We ran PBEsol on B2 NaBr and found that its volume is 24.4 Å³/atom. As measured, NaBr (Fm-3m) has a volume of 26.64 Å³/atom (diffraction).
We ran HSE06 on cubic RbGeI3 and found that its calculated least direct gap is 0.63 eV.
We ran r²SCAN+rVV10 on K4ZnSb2 (R-3m) and found that its density is 2.64 g/cm³, its energy above competing phases is 7 meV/atom and its cohesive energy is 2.11 eV/atom.
When hcp Ru (P63/mmc) (at 4.5 GPa) is calculated with EAM (force field), the volume is 13.5 Å³/atom. Measurements on Ru (P63/mmc) at ambient pressure find a volume of 13.57 Å³/atom (diffraction).
We ran r²SCAN+rVV10 on Mn2MoCl7 (C2) and found that its density is 3.35 g/cm³, its energy above competing phases is 31 meV/atom and its cohesive energy is 3.69 eV/atom.
When D019 Fe3Ge (P6_3/mmc) is calculated with r²SCAN, from the Fermi surface, the mean plasma frequency is 4.84 eV.
We ran vdW-DF-C09 on 4H-SiC ((0001) plane strained biaxially by +1.5%) and found that its energy relative to the unstrained cell is 8.512 meV/atom and its mean in-plane stress, positive in tension is 8.248 GPa.
We ran HSE06@PBE on ordered Cd0.5Zn0.5S (P-4m2) (pressure: 2 GPa) and found that its calculated band gap is 2.61 eV.
When D022 TiAl3 (I4/mmm) is calculated with PBEsol, the resistivity from phonons at 300 K (in the basal plane) is 9.652 μΩ cm, the resistivity from phonons at 300 K (along c) is 10.46 μΩ cm, the electron-phonon coupling constant λ is 0.161 and the electrons' mean free path at 300 K is 15.43 nm. Experimentally, TiAl3 (I4/mmm) has a resistivity of 20 μΩ cm (film, approximate value).
We ran r2SCAN on Ho2ZnTiO6 (Pmc2_1) and found that its electronic permittivity is 4.24, its lowest optical vibration at Γ is 68 cm⁻¹, its highest vibration at Γ, with the longitudinal shift is 794 cm⁻¹ and its mean frequency of the polar vibrations is 225 cm⁻¹.
We ran PBE on TiWAl2Co2 (C222_1) and found that its density is 8.368 g/cm³, its mean distance to the nearest neighbour is 2.512 Å, its lattice constant a is 6.816 Å, its lattice constant b is 6.824 Å and its lattice constant c is 6.886 Å.
We ran PBEsol on La3Y3FePb2 (P-62m) and found that its calculated band gap is 0.00 eV.